Q: What does DFT-r2SCAN give for CaCu6Ga4 in P-6m2?
A: The energy above the convex hull is 61 meV/atom, the crystal binding energy relative to isolated atoms is 3.53 eV atom⁻¹, the electronic density of states at the Fermi level N(EF) is 0.34 per eV per atom, the band value of the electronic specific heat coefficient is 8.8 mJ/(mol K²) and the calculated density is 7.10 g/cm³.

Q: What does DFT-r2SCAN give for UGeSe in I4/mmm, no. 139?
A: The energy above the convex hull is 9 meV/atom, the crystal binding energy relative to isolated atoms is 5.03 eV atom⁻¹, the electronic density of states at the Fermi level N(EF) is 0.87 per eV per atom, the band value of the electronic specific heat coefficient is 6.15 mJ/(mol K²), the calculated density is 9.54 g/cm³ and the formation enthalpy with spin-orbit coupling is -1.076 eV atom⁻¹.
In the lab, UGeSe (tetragonal, P4/nmm) shows a density of 9.86 g/cm³ (calculated from X-ray lattice parameters).

Q: What does PBEsol+DMFT give for Mo3Cu in Pm-3n?
A: The electronic specific heat coefficient Cel/T is 7.256 mJ/(mol K²).

Task: estimate the r²SCAN+U result for VP2O7 in C2/c, no. 15.
Answer: S_vib at 50 K 9 J/(mol K), S_vib at 100 K 34 J/(mol K), S_vib at 200 K 94 J/(mol K), S_vib at 298 K 149 J/(mol K), S_vib at 600 K 278 J/(mol K) and S_vib at 1000 K 391 J/(mol K)

Q: What does DFT-r2SCAN give for Sc4Mg in I4/m, no. 87?
A: The energy above the convex hull is 67 meV/atom, the crystal binding energy relative to isolated atoms is 3.51 eV atom⁻¹, the electronic density of states at the Fermi level N(EF) is 0.87 per eV per atom, the band value of the electronic specific heat coefficient is 10.30 mJ/(mol K²) and the calculated density is 2.74 g/cm³.

Q: What does DFT-r2SCAN give for CeIr2P2 in P4/nmm, no. 129?
A: The energy above the convex hull is 11 meV/atom, the crystal binding energy relative to isolated atoms is 6.14 eV atom⁻¹, the electronic density of states at the Fermi level N(EF) is 0.52 per eV per atom, the band value of the electronic specific heat coefficient is 6.10 mJ/(mol K²), the calculated density is 11.78 g/cm³ and the formation enthalpy with spin-orbit coupling is -1.134 eV atom⁻¹.

Q: What does PBEsol+DMFT give for MgSc3Co2 in P4/mmm, no. 123?
A: The electronic specific heat coefficient Cel/T is 17.868 mJ/(mol K²).

Task: estimate the DFT-r2SCAN result for Mo3Mn8Si8 in Pnma, no. 62.
Answer: energy above the convex hull 0.0 meV/atom, crystal binding energy relative to isolated atoms 4.62 eV atom⁻¹, electronic density of states at the Fermi level N(EF) 0.36 per eV per atom, band value of the electronic specific heat coefficient 16.1 mJ/(mol K²) and calculated density 6.44 g/cm³

Q: What does PBEsol+DMFT give for Pt10NiPd in P2/m?
A: The electronic specific heat coefficient Cel/T is 38.54 mJ/(mol K²).

Q: What does r²SCAN+rVV10 give for In3Se4 in P-43m?
A: The energy above the convex hull is 99 meV/atom, the crystal binding energy relative to isolated atoms is 3.25 eV atom⁻¹, the electronic density of states at the Fermi level N(EF) is 0.33 per eV per atom, the band value of the electronic specific heat coefficient is 5.39 mJ/(mol K²) and the calculated density is 5.15 g/cm³.

Q: What does r²SCAN+rVV10 give for amorphous Ga2O3 (remark: a learned potential made the glass)?
A: The lattice vibrational entropy at 300 K is 2.27 k_B per atom and the zero point energy EZP is 71.5 meV/atom.

Task: estimate the DFT-r2SCAN result for AlN in P4_2/mnm, no. 136.
Answer: lowest optical-branch frequency at the BZ center (negative for an imaginary mode) 129.8 cm^-1, orientation-averaged linear thermal expansion coefficient αL(300 K) 2.808 ppm/°C, Grüneisen constant γ at 300 K 0.729, constant-pressure heat capacity at 300 K 29.90 J/(mol K) and S(298.15 K) 19.976 J/(mol K)
In the lab, AlN (P63mc) shows a linear thermal expansion coefficient of 4.4 10⁻⁶/K (ceramic, >99.8% purity), a heat capacity of 30.2 J/(mol K) (300 K, tabulated as constant-volume specific heat) and a standard entropy of 20.2 J/(mol K) (single crystal, 298 K).

Task: estimate the DFT-r2SCAN result for Ti3CoIr2 in P4/mmm.
Answer: energy above the convex hull 47 meV/atom, crystal binding energy relative to isolated atoms 6.27 eV atom⁻¹, electronic density of states at the Fermi level N(EF) 0.69 per eV per atom, band value of the electronic specific heat coefficient 9.72 mJ/(mol K²), calculated density 11.3 g/cm³ and formation enthalpy with spin-orbit coupling -0.757 eV atom⁻¹

Q: What does r²SCAN+U give for Ba2FeUO6 in Fm-3m, no. 225?
A: The S_vib at 50 K is 23 J/(mol K), the S_vib at 100 K is 79 J/(mol K), the S_vib at 200 K is 182 J/(mol K), the S_vib at 298 K is 261 J/(mol K), the S_vib at 600 K is 420 J/(mol K) and the S_vib at 1000 K is 544 J/(mol K).

Task: estimate the DFT-r2SCAN result for Y2CO in C2/c, no. 15.
Answer: energy above the convex hull 0.0 meV/atom, crystal binding energy relative to isolated atoms 6.63 eV atom⁻¹, electronic density of states at the Fermi level N(EF) 0.04 per eV per atom, band value of the electronic specific heat coefficient 0.40 mJ/(mol K²) and calculated density 5.59 g/cm³

Q: What does DFT-r2SCAN give for chalcopyrite ZnSiP2 in I-42d?
A: The volume V at T = 300 K is 19.06 Å3/atom, the ρ(300 K) is 3.38 g/cm³, the bulk modulus K0 in the static approximation is 94 GPa, the 0 K bulk modulus is 92 GPa, the 300 K bulk modulus is 91 GPa and the isobaric heat capacity at 300 K is 84.0 J/(mol K).
As measured, ZnSiP2 (I-42d) has a density of 3.39 g/cm³ (X-ray) and a bulk modulus of 97.5 GPa (powder).